Computed values

Formula	Symmetry	System	Method	Volume [Å³ per atom]	experiment
LaSnOSe2	P4/nmm, no. 129	-	r²SCAN+rVV10	23.6	-
MnSb4S7	C2/m, no. 12	-	r²SCAN+rVV10	23.6	-
CsIn(CO3)2	R-3, no. 148	-	r²SCAN	15.2	-
CaRh0.5Sn0.5O3	Pnma, no. 62	statistically disordered mixed crystal	r²SCAN	11.8	-
Ag2Te3	Fdd2, no. 43	-	r²SCAN	31.1	-
Zr5Pb3	P63/mcm, no. 193	-	MS2	23.2	volume = 23.04 Å³/atom (diffraction)
Cd4S2SeTe	P4mm	-	LDA	22.2	-
CaAu2Se2	P-3m1, no. 164	-	r²SCAN	24.5	-